Computed values

## rhodochrosite (MnCO3)
rev-vdW-DF2 results
elastic constant C33: 120 GPa
elastic constant C44: 40.6 GPa
elastic constant C66: 59.5 GPa
measured: C33 133 GPa (Brillouin scattering), C44 44.5 GPa (Brillouin scattering), C66 66 GPa (Brillouin scattering)

## Fe3Si (Fm-3m, no. 225)
revPBE results
elastic constant C33: 270 GPa
elastic constant C44: 140 GPa
elastic constant C66: 140 GPa
measured: C44 135.55 GPa (DO3)

## V8SiGe3 (P422)
HSE06 results
elastic constant C33: 357.7 GPa
elastic constant C44: 99.47 GPa
Poisson's ratio (Hill average): 0.303
longitudinal speed of sound in a polycrystal: 6.861 km/s
transverse speed of sound in a polycrystal: 3.644 km/s
elastic Debye temperature: 508.5 K

## Ba3SiGe2O9 (R-3m, no. 166)
PBEsol results
elastic constant C33: 336.7 GPa
elastic constant C44: 56.19 GPa
highest zone-centre vibration of the computed cell: 753.6 cm⁻¹
energy of mixing from BaSiO3 and BaGeO3 in the R-3m structure: -17.84 meV/atom
Poisson's ratio (Hill average): 0.256
longitudinal speed of sound in a polycrystal: 5.997 km/s

## AlGa3N3P (P3m1, no. 156)
PBEsol results
elastic constant C33: 302.4 GPa
elastic constant C44: 61.02 GPa
Poisson's ratio (Hill average): 0.290
Vickers hardness (empirical estimate): 10.51 GPa
longitudinal speed of sound in a polycrystal: 6.960 km/s
transverse speed of sound in a polycrystal: 3.785 km/s

## beta-AgI (P63mc, no. 186)
revTPSS results
elastic constant C33: 37.5 GPa
elastic constant C44: 4.1 GPa
elastic constant C66: 4.5 GPa
measured: C33 35.4 GPa (wurtzite, 298 K), C44 3.73 GPa (β, single crystal, 298 K, constant electric field), C66 3.99 GPa (wurtzite, 298 K)

## Zn2LaSrSb2 (P-3m1, no. 164)
PBEsol results
elastic constant C33: 66.76 GPa
elastic constant C44: 40.63 GPa
Drude plasma energy (mean over directions): 3.242 eV
Drude plasma energy (in the basal plane): 3.169 eV
resistivity times mean free path, ρλ (mean over directions): 21.95 10⁻¹⁶ Ω m²
resistivity times mean free path, ρλ (in the basal plane): 24.13 10⁻¹⁶ Ω m²

## AlHgAg2Sc4 (R-3m, no. 166), with the lattice vectors of Sc4Ag2ZnAl
PBEsol results
elastic constant C33: 191.8 GPa
elastic constant C44: 31.57 GPa
Poisson's ratio (Hill average): 0.351
longitudinal speed of sound in a polycrystal: 4.688 km/s
transverse speed of sound in a polycrystal: 2.248 km/s
elastic Debye temperature: 281.7 K

## Mo4Ir (I4/m)
PBEsol results
elastic constant C33: 333.5 GPa
elastic constant C44: 111.5 GPa
Poisson's ratio (Hill average): 0.368
longitudinal speed of sound in a polycrystal: 5.656 km/s
transverse speed of sound in a polycrystal: 2.585 km/s
elastic Debye temperature: 350.8 K

## Cu2YGeSi (I4mm, no. 107)
HSE06 results
elastic constant C33: 185.6 GPa
elastic constant C44: 86.77 GPa
Poisson's ratio (Hill average): 0.251
longitudinal speed of sound in a polycrystal: 5.521 km/s
transverse speed of sound in a polycrystal: 3.182 km/s
elastic Debye temperature: 414.9 K

## MoHf2Ta2P5 (P-6m2, no. 187)
PBEsol results
elastic constant C33: 385.3 GPa
elastic constant C44: 170.8 GPa
Poisson's ratio (Hill average): 0.257
longitudinal speed of sound in a polycrystal: 5.717 km/s
transverse speed of sound in a polycrystal: 3.267 km/s
elastic Debye temperature: 428.8 K

## GaSrBa2O (P4/mmm, no. 123)
LDA results
elastic constant C33: 87.72 GPa
elastic constant C44: 25.53 GPa
Poisson's ratio (Hill average): 0.264
longitudinal speed of sound in a polycrystal: 3.860 km/s
transverse speed of sound in a polycrystal: 2.187 km/s
elastic Debye temperature: 238.1 K